Within DFT (r2SCAN), monoclinic Y4Cu2In5 (space group P2/m) (remark: metallic, and in good metals electrons carry most of the heat) is found to have a K/G of 2.00, a P-wave velocity V_P of 4.06 km/s, a transverse sound velocity of 2.23 km/s, an average speed of sound of 2.48 km/s, a Debye temperature (Θ_D) of 257 K and a minimal lattice thermal conductivity (k_min) of 0.57 W/(m·K).

In the lab, Ag0.5Ga0.5Ge0.5Se2 (alloy, I-42d) shows a band gap of 2.01 eV (UV-Vis diffuse reflectance). Within hybrid DFT (HSE06), tetragonal AgGaGeSe4 (space group I-4) is found to have a calculated E_g of 2.24 eV.